First-principles data

[r²SCAN+rVV10 with HSE06 band edges] Ag(111)/Sr-terminated SrSnO₃(010) (orthorhombic perovskite type) interface: electron barrier = 1.03 eV
[DFT (PBEsol)] B6O in R-3m, at 4 GPa: lowest optical phonon at the zone centre (negative if imaginary) = 374.0 cm⁻¹, mean lattice thermal conductivity at 300 K = 257.2 W/(m K), lattice thermal conductivity across the c axis at 300 K = 282.2 W/(m K), lattice thermal conductivity along the c axis at 300 K = 207.0 W/(m K), mean lattice thermal conductivity at 300 K with a single isotope of each element = 295.5 W/(m K)
[DFT (r2SCAN)] cubic BeSc₂S₄ in Fd3̄m: density = 2.84 g/cm³, energy above competing phases = 76 meV/atom, cohesive energy = 5.22 eV/atom
[r²SCAN+D3(BJ)-ATM] tetragonal Zr₂N in I4₁/amd, O(N), 1 out of 10: density of states within about 0.4 eV of the Fermi level = 0.425 states/eV per atom
[hybrid DFT (HSE06)] orthorhombic ordered In₀.₂Ga₀.₈P₀.₆As₀.₄ in Imm2: density = 4.718 g/cm³, mean distance to the nearest neighbour = 2.399 Å, lattice constant a = 3.983 Å, lattice constant b = 19.92 Å, lattice constant c = 5.645 Å, mean distance from the Ga site to its 4 nearest neighbours = 2.419 Å
[DFT (r2SCAN)] kotoite-type magnesium orthoborate, calculated at 600 K: frequency below which heat is carried in 100 nm grains (50%) = 146 cm-1, frequency below which heat is carried in 100 nm grains (90%) = 305 cm-1
[DFT (r2SCAN)] tetragonal HgAu₂F₈ in P4/mcc: mean Bader basin volume (Hg) = 16.6 Å³, mean Bader basin volume (Au) = 17.5 Å³, mean Bader basin volume (F) = 14.2 Å³
[DFT (r2SCAN)] ScS in P63/mmc: shear modulus = 64.9 GPa, Young's modulus = 162 GPa, Poisson ratio = 0.25, density = 3.60 g/cm³, hydrostatic bulk modulus = 107 GPa, universal anisotropy index = 0.38 [expt.: ScS (Fm-3m): density = 3.59 g/cm³ (pycnometry)]
[r²SCAN+rVV10] C11H8BrHgI2N3O in C2/m: calculated band gap = 2.15 eV
[hybrid DFT (HSE06)] Pu3BrCl7 in P3m1: calculated least direct gap = 0.19 eV
[a hybrid's calculation of manganese's light (HSE06 ΔSCF on r²SCAN+U's structure, scaled to measurement)] rosiaite-type calcium metaantimonate: energy of Mn²⁺'s emission = 2.5 eV
[r²SCAN+rVV10] triclinic TeSe₃O in P1, calculated at 300 K: frequency below which heat is carried (50%) = 23 cm-1, frequency below which heat is carried (90%) = 72 cm-1